## InGaZnO4 (IGZO) [P2/m, monoclinic], H_i–W_In center, ordered alloy
HSE06 results
remark: W_In–H_i(+4) may not be converged
net spin moment (charge +4): 0 μB

## rock-salt MgSe [Fm-3m]
PET-OMat-S (machine-learned potential) results
formation energy: -1.23 eV/atom
experiment: formation enthalpy -293 kJ/mol (powder, tabulated experimental enthalpy)

## AuY2B2 [Cmmm, orthorhombic]
r2SCAN results
field gradient Vzz (Y): 6.12 ×10²¹ V/m²
field gradient's asymmetry (Y): 0.13
field gradient's asymmetry (B): 0.09

## PrFeGe2O7 [P21/c]
r2SCAN+U results
elastic constant (C11): 186 GPa
elastic constant (C12): 82.9 GPa
elastic constant (C13): 104 GPa
elastic constant (C22): 289 GPa
elastic constant (C23): 105 GPa
elastic constant (C33): 226 GPa

## Ca4GeS5 [I4]
r2SCAN results
strongest Raman line: 257 cm-1
strongest Raman line percent of area: 28
strongest Raman line efficiency: 1200 ×10⁻⁹ per cm per sr
total Raman efficiency: 4500 ×10⁻⁹ per cm per sr
mean electronic permittivity: 5.67

## ZnO (zinc oxide) [P63mc, hexagonal], -1% isotropic strain within the (11-20) plane
r2SCAN0 results
calculated smallest direct gap: 3.477 eV
energy relative to the unstrained cell: 1.462 meV/atom
mean in-plane stress, positive in tension: -1.982 GPa
experiment: unstrained ZnO (hexagonal, P63mc): band gap 3.35 eV

## Sr2PdPt3Al4 [P-4m2]
r2SCAN results
states at the Fermi level: 0.47 per eV per atom

## Ni4Mn [I4/m, tetragonal]
r2SCAN results
mean Bader charge (Mn): 0.67 e
mean Bader charge (Ni): -0.17 e

## tetragonal molybdenum digermanide
HSE06 results
density of states within about 0.2 eV of the Fermi level: 0.070 states/eV per atom

## Sn2MgSb2 [Cmc21, orthorhombic]
r2SCAN+rVV10 results
density: 5.89 g/cm³
energy above competing phases: 140 meV/atom
cohesive energy: 2.90 eV/atom
states at Fermi level: 0.21 per eV per atom

## Al13Mg3O2 [P-3m1, trigonal]
r2SCAN results
shear modulus: 50 GPa
Young's modulus: 126 GPa

## C7H8N6O2S [P-1, triclinic]
r2SCAN+rVV10 results
mean Bader basin volume (C): 8.1 Å³
mean Bader basin volume (H): 4.9 Å³
mean Bader basin volume (O): 16.5 Å³
mean Bader basin volume (N): 13.1 Å³
mean Bader basin volume (S): 24.9 Å³